Simulation summary

tetragonal KAlH4 (P4_2/nmc)
functional: HSE06 hybrid DFT
formation energy: -0.21 eV per atom
experiment: KAlH4 (Pnma): formation enthalpy = -183.7 kJ/mol, or -0.3173 eV/atom (single crystal, 298 K)

0.96-micrometre layer of Al2AsSb containing 1 × 10¹⁵ dopant atoms per cubic centimetre
functional: PBE phonon scattering with HSE06-matched bands in an energy-diffusion equation
electrons' drift velocity at breakdown: 0.562 10⁷ cm/s

CsCrBrCl2 (Cc)
functional: a study of an altermagnet's splitting in HSE06 (with r2SCAN+rVV10's k-mesh correction)
remark: from a coarse k-mesh
mean altermagnetic splitting in HSE06: 0.082 eV

rhombohedral TlLaSe2 (R-3m), start: r²SCAN
functional: GW (G0W0 from r2SCAN)
calculated band gap: 2.41 eV

LiCoPdF6 (P42nm)
functional: r2SCAN meta-GGA
density: 4.56 g/cm³
energy above competing phases: 20 meV/atom
cohesive energy: 3.90 eV/atom

InAs, at 4.5 GPa
functional: DFT (PBEsol)
remark: doubtful
mean linear thermal expansion coefficient at 300 K: 1.028 10⁻⁶/K
experiment: InAs (F-43m) at ambient pressure: linear thermal expansion coefficient = 5.3 10⁻⁶/K (298 K)

Ti3Al (P63/mmc), at 1.5 GPa
functional: DFT (PBEsol)
volume: 15.9 Å³ per atom
experiment: Ti3Al (P63/mmc) at ambient pressure: volume = 16.72 Å³/atom (300 K, diffraction)

hexagonal NaLiBe3O4 (P-6m2)
functional: r2SCAN+rVV10
calculated least direct gap: 3.46 eV

cubic Ca4MgRh6Sb6 (Im-3m)
functional: r2SCAN meta-GGA
volume: 20.8 Å³ per atom

cubic CdF2
functional: LDA (VWN)
calculated band gap: 2.78 eV
experiment: band gap = 8.0 eV (approximate)

tetragonal GeO2, biaxial ε∥ = +4.5%, (100) plane
functional: DFT (PBEsol)
calculated band gap: 1.00 eV
experiment: unstrained GeO2 (rutile, P42/mnm): band gap = 4.68 eV (10 K, optical absorption)

rhombohedral LaCd2SbO6 (R3)
functional: HSE06 hybrid DFT
energy above competing phases: 49 meV/atom

Sc2O3 (R-3c)
functional: r2SCAN+U
formation energy: -3.91 eV per atom
experiment: Sc2O3 (Ia-3): formation enthalpy = -1906.7 kJ/mol (298 K)

tetragonal chalcocite (Cu2S)
functional: HSE06 hybrid DFT
calculated band gap: 1.74 eV
experiment: Cu2S (phase not stated): band gap = 1.2 eV

Na2PdS2 (Cmc21)
functional: r2SCAN meta-GGA
static dielectric constant: 10.8

tetragonal Sr2MgMn2P2O2 (I4/mmm)
functional: r2SCAN meta-GGA
largest atomic moment: 3.74 μB
magnetisation: 0.00 T
lead of parallel spins over the best other order: -567 meV per magnetic atom

trigonal Hf2ZrC3 (P-3m1), same cell size and shape as Hf2TiC3
functional: r2SCAN meta-GGA
density of states within about 0.2 eV of the Fermi level: 0.122 states/eV per atom
Drude plasma energy (mean over directions): 3.549 eV
Drude plasma energy (in the basal plane): 3.530 eV
Drude plasma energy (along c): 3.587 eV
resistivity times mean free path, ρλ (mean over directions): 28.39 10⁻¹⁶ Ω m²
resistivity times mean free path, ρλ (in the basal plane): 29.04 10⁻¹⁶ Ω m²

orthorhombic K5RbS6 (Amm2), biaxial ε∥ = -3%, (100) plane
functional: HSE06@PBE
calculated smallest direct gap: 2.693 eV

trigonal B3AsSe6 (P31m)
functional: r2SCAN meta-GGA
density: 4.47 g/cm³
energy above competing phases: 141 meV/atom
cohesive energy: 3.71 eV/atom

tetragonal Mn3SeS2 (I4/mmm)
functional: r2SCAN+rVV10
electron effective mass: 1.49 electron masses

alpha-quartz SiO2 (P3_221)
functional: PBE0
calculated band gap: 8.46 eV
experiment: band gap = 9.0 eV (quartz, approximate)

cubic Cs2CdPbBr6 (Fm-3m), (001) biaxial strain, ε∥ = +2%, ε⊥ = 0
functional: PET-OMat-S (machine-learned potential)
energy relative to the unstrained cell: 4.589 meV/atom
mean in-plane stress, positive in tension: 0.887 GPa

rhombohedral Cd5Zn2S7 (R3m)
functional: DFT-LDA
calculated band gap: 0.97 eV

trigonal U2N2S (P-3m1)
functional: r2SCAN meta-GGA
density: 10.49 g/cm³
cohesive energy: 6.58 eV/atom
states at Fermi level: 0.81 per eV per atom

full-Heusler ScNi2Sn
functional: DFT-LDA
volume: 14.2 Å³ per atom
experiment: volume = 15.10 Å³/atom (diffraction)

CuAu-ordered Ga0.5Al0.5N (P-4m2), biaxial ε∥ = +0.5%, (001) plane
functional: PBEsol on HSE06 bands with spin–orbit coupling
remark: doubtful
electron mobility at 300 K (mean over directions): 1051 cm²/(V s)
electron mobility at 300 K (in the strained plane, on average): 1126 cm²/(V s)
experiment: Ga0.5Al0.5N (alloy, P63mc): electron mobility = 74 cm²/(V s) (film, 4.4e+18 carriers per cm³, n-type, Si-In co-doped)

cubic CsCuH2 (Fd-3m)
functional: r2SCAN meta-GGA
density: 5.08 g/cm³
energy above competing phases: 48 meV/atom
cohesive energy: 2.43 eV/atom

tetragonal Cu2Co9O11 (I-4m2)
functional: r2SCAN+U
density: 5.36 g/cm³
energy above competing phases: 65 meV/atom
states at Fermi level: 0.25 per eV per atom

hexagonal Sc2CrBe3 (P6_3/mmc)
functional: r2SCAN meta-GGA
magnetic moment: 0.00 μB per atom

orthorhombic K2ZnH4 (Pnma)
functional: rev-vdW-DF2
volume: 16.0 Å³ per atom

B1 LuS
functional: r2SCAN meta-GGA
density: 8.92 g/cm³
energy above competing phases: -102 meV/atom
cohesive energy: 5.71 eV/atom
states at Fermi level: 0.41 per eV per atom

tetragonal LaBiO2Cl2 (P4mm)
functional: r2SCAN meta-GGA
formation energy: -2.45 eV per atom